Computed values

crystal & symmetry & case & method & remark & theoretical energy gap [eV] & observed \\
\hline
BaPtO3 (barium platinate) & P63mc & - & HSE & - & 3.73 & - \\
Ta2Ir2SnGe & Pm & - & HSE & - & 1.55 & - \\
Ag1 Li60 Nb11 O60 & Pm & - & HSE & - & 2.54 & - \\
Al3 As3 In1 Sb1 & Pm & constrained to the InGa3SbAs3 lattice & HSE & - & 1.38 & - \\
barium lanthanum fluoride Ba2LaF8 & I4/mmm & - & r²SCAN & - & 0.00 & - \\
Ag1 Al4 Co1 Ni1 Pt1 & Pmmm & m/n superlattice, m = 1, n = 1 & optB88-vdW & - & 0.00 & - \\
lithium strontium ruthenium oxide LiSr3RuO6 & R-3c & - & HSE & - & 2.93 & - \\
RbMgPO4 (rubidium magnesium phosphate) & Pnma & - & HSE & - & 6.00 & - \\
CaSc2O4 (calcium scandate) & Cmcm & - & HSE & - & 4.49 & - \\
YPd2Zn & Fm-3m & - & GGA-PBEsol & - & 0.00 & - \\
CuVAl & I4mm & - & r²SCAN & - & 0.00 & - \\
SrGa2Se4 (strontium selenogallate) & Cccm & - & HSE & - & 2.78 & - \\
HfMnCu4 intermetallic & F-43m & - & r²SCAN & - & 0.00 & - \\
NiPt2 intermetallic & I41/amd & - & HSE & - & 0.00 & - \\
CdZnPdF6 & P-31c & - & HSE & - & 4.16 & - \\
TbDyO2Se & P3m1 & - & HSE & 4f levels left out & 3.13 & - \\
SrAg2Y intermetallic & Fm-3m & constrained to the SrMg2Y lattice & LDA & - & 0.00 & - \\
HF & Cmcm & - & HSE & - & 9.77 & - \\
paramelaconite (Cu4O3) & - & - & r2SCAN+U+rVV10 & - & 1.25 & Cu4O3 (I41/amd): optical gap 1.37 eV (the onset of strong absorption, above a weaker tail, at room temperature, by optical absorption, on a film) \\
B3 Cd4 O10 Yb1 & Cm & - & HSE & - & 3.74 & - \\
HgCd3 & P63/mmc & - & r²SCAN & - & 0.00 & - \\
FeNiCu2 intermetallic & P4mm & - & r²SCAN & - & 0.00 & - \\
Nb2Pd3 & Immm & -1.5% uniaxial strain along [010] & HSE & - & 0.00 & - \\
Zn3TeO6 & R-3 & - & r²SCAN & - & 2.12 & - \\